Formula, Space group, Case, Functional, Remark, Result, experiment
La₃Au₂Ge₄, #12, -, DFT-r2SCAN, -, compression modulus 85 GPa, -
BaGd2Si3O10, P21/m, -, DFT-r2SCAN, -, m*_DOS (electrons) 49 m_0; effective density of states at the conduction band edge at room temperature 8.6e+21 cm⁻³; energy separation to the next conduction band of the same spin 0.00 eV; valence-band hole effective mass 6.3 m_0; hole density-of-states effective mass 10 m_0; NV (300 K) 8e+20 cm⁻³, -
ScMnFeSi₂, #119, -, DFT-r2SCAN, -, magnetization 0.68 T; spin polarization ratio at the Fermi level 12 %, -
In3AlF6, Immm, -, DFT-r2SCAN, -, F 2p PDOS per atom integrated over occupied states 5.6; centre of gravity of the occupied F 2p states with respect to the top of the valence band -4.31 eV, -
Cs₂RbZrCl₆, #166, -, r2SCAN+rVV10, -, NV (300 K) 8.8e+20 cm⁻³, -
non-crystalline Al₀.₇Si₀.₂Sc₀.₁O₁.₆, -, -, DFT-HSE06, a learned potential made the glass, calculated Eg including tail states 5.448 eV, -
Ca2GdO3, P-3m1, -, DFT-r2SCAN, "metallic, and in good metals electrons carry most of the heat", "B/G 1.55; P-wave velocity VP 6.51 km s⁻¹; speed of sound (transverse waves) 3.83 km s⁻¹; vm 4.25 km s⁻¹; characteristic Debye temperature Θ 525 K; κph,min 1.4 W/m-K", -
Co₂CrGa, #123, -, DFT-r2SCAN, -, spectral reflectance R(λ) at 450 nm 58 %; spectral reflectance R(λ) at 550 nm 56 %; spectral reflectance R(λ) at 633 nm 53 %; spectral reflectance R(λ) at 650 nm 52 %, -
SmAg₂Ge₂, #139, -, DFT-PBEsol, -, length of lattice vector a 4.283 angstrom; c lattice constant 10.81 angstrom; crystal density 8.564 g/cm³; average nearest-neighbour interatomic distance 2.663 angstrom; minimum distance from Ag to its nearest neighbors 2.612 angstrom; longest Ag–neighbour distance in the first coordination sphere 2.612 angstrom, "a = 4.226, c = 11.045 Å (powder X-ray diffraction of crushed crystals)"
beta-silicon nitride, #176, B_Si–C_Si center, DFT-r2SCAN, -, association energy for B_Si× + C_Si• ⇌ (B_Si-C_Si)• (isolated defects minus complex) 0.59 eV; association energy for B_Si× + C_Si× ⇌ (B_Si-C_Si)× (isolated defects minus complex) 0.55 eV; association energy for B_Si′ + C_Si× ⇌ (B_Si-C_Si)′ (isolated defects minus complex) -0.04 eV; association energy for B_Si′ + C_Si′ ⇌ (B_Si-C_Si)′′ (isolated defects minus complex) -0.16 eV; association energy for B_Si′ + C_Si′′ ⇌ (B_Si-C_Si)′′′ (isolated defects minus complex) -0.76 eV, -
PtInSi2, P1, -, DFT-r2SCAN, -, total magnetic moment per atom 0.00 Bohr magnetons per atom, -
indium gallium zinc oxide, #63, "(110) face, outermost layer ZnGa, subsurface O", DFT-r2SCAN, -, outward displacement of the outermost Zn atoms relative to the slab centre -0.27 angstrom; outward displacement of the outermost Ga atoms relative to the slab centre -0.40 angstrom, -
K2EuGeSe5, P21/c, -, r2SCAN+rVV10, -, me* (2° from [101]) 0.55 m_0; b-axis electron effective mass 1.1 m_0; me* (14° from [101̄]) 1.4 m_0, -
NiUO₄, #74, T = 300 K, r2SCAN+U, -, 100 × F_cubic/F_harmonic at classical thermal displacements 14; percentage share of four-phonon interactions in the scattering of heat-conducting phonons 7; 100 × κC/(κP + κC) 7, -
A15 Mo₃Sn, -, (001) in-plane biaxial strain of -3%, DFT-HSE06, -, lowest ω_opt(Γ) (< 0 if imaginary) 104.0 cm⁻¹, -
Rb2MoO2F4, Ama2, "Rb vacancy, site 4b at 0.25 0.05 0, in the growth that favours it most", r2SCAN with HSE06 band edges, further charges may be stable, formation energy with the Fermi level at midgap 0.91 eV, -
ScPd₆In, #123, -, DFT-r2SCAN, -, elastic modulus c11 196 GPa; elastic modulus c12 142 GPa; elastic modulus c13 142 GPa; elastic modulus c33 192 GPa; elastic modulus c44 79.6 GPa; elastic modulus c66 78.0 GPa, -
BaCrSe₂F, #11, T = 300 K, DFT-r2SCAN, -, median speed of heat-carrying phonons along the lowest-κ direction 1.4 km s⁻¹; median τ of heat-carrying phonons along the direction of lowest κ 19 ps, -
C₁₁H₂₁O₂P, #2, -, r2SCAN+rVV10, -, conduction-band effective mass 21.00 m_0, -
monoclinic LaTaO₄(100) on rhombohedral RbNdO₂(101̄4), -, -, r2SCAN+rVV10, -, work of separation per unit area 1.16 J/m^2; shortest interatomic distance across the interface 2.27 angstrom; interface dipole barrier 0.82 eV, -
Ca₂NiPd, #225, fixed Ca₂PtPd cell, TPSS, doubtful, mean Fermi velocity ⟨vF⟩ 4.262 10⁵ m/s; maximum spin magnetic moment on a single atom 0.001 μB, -
TiVFe2, Fm-3m, -, DFT-r2SCAN, -, unscreened free-carrier plasma energy ħω_p 5.45 eV; lowest plasmon frequency 15.61 eV; −Re(ε)/Im(ε) at a wavelength of 633 nm 0.01; solar absorptance αs (opaque) 41 %; visible transmittance T_vis at a film thickness of 10 nm 24 %; average interband ε₂ between 800 and 2500 nm 32, -
rubidium cadmium bromide, #62, hole carriers, HSE06 + SOC, -, (S²σ/τ)_max at room temperature 11 ×10¹⁰ W/(m K² s); (S²σ/τ)_max at T = 600 K 17 ×10¹⁰ W/(m K² s); (S²σ/τ)_max at T = 900 K 20 ×10¹⁰ W/(m K² s), -
CuSO4, C2/c, at 600 K, DFT-r2SCAN, -, frequency at 50% cumulative lattice thermal conductivity for 100 nm grains 61 cm⁻¹; frequency at 90% cumulative lattice thermal conductivity for 100 nm grains 255 cm⁻¹, -
LaNiRhSi2, P4/nmm, -, DFT-r2SCAN, -, La 5d PDOS per atom integrated over occupied states 2.3; occupied La 5d band centre relative to EF -2.98 eV; La 4f PDOS per atom integrated over occupied states 0.2; occupied La 4f band centre relative to EF -2.10 eV; Ni 3d PDOS per atom integrated over occupied states 8.8; occupied Ni 3d band centre relative to EF -2.27 eV, -
Y₆AlTe₅, #12, -, r2SCAN+rVV10, -, compression modulus 62 GPa, -
Cs₂KHfOF₅, #107, -, DFT-HSE06, -, formation energy -3.29 eV atom⁻¹, -
Pd7Zn3, C2/m, -, DFT-r2SCAN, -, average Bader volume per Pd atom 16.0 Å3; average Bader volume per Zn atom 10.9 Å3, -
Sr₃Ga₂As₄, #15, hole carriers, HSE06 + SOC, -, absolute Seebeck coefficient S(T = 300 K) at doping level N = 1e+18 cm⁻³ 354 uV/K; absolute Seebeck coefficient S(T = 300 K) at doping level N = 1e+19 cm⁻³ 172 uV/K; absolute Seebeck coefficient S(T = 300 K) at doping level N = 1e+20 cm⁻³ 56 uV/K, -
ZrZnAl6, P4/mmm, -, DFT-r2SCAN, -, mean atomic volume 16.6 A^3/atom, -
Rb2Na3Br5, C2/m, -, r2SCAN + SOC, -, spin-orbit-induced spin splitting in the valence band 0.00 meV; valence-band spin-splitting strength αv 0.00 eV Å; conduction-band spin splitting 0.00 meV; CB spin-splitting coefficient α 0.00 eV Å, -
Ag2TeI4, I4/m, -, r2SCAN+D3(BJ)-ATM, -, static dielectric constant κ 11.4, -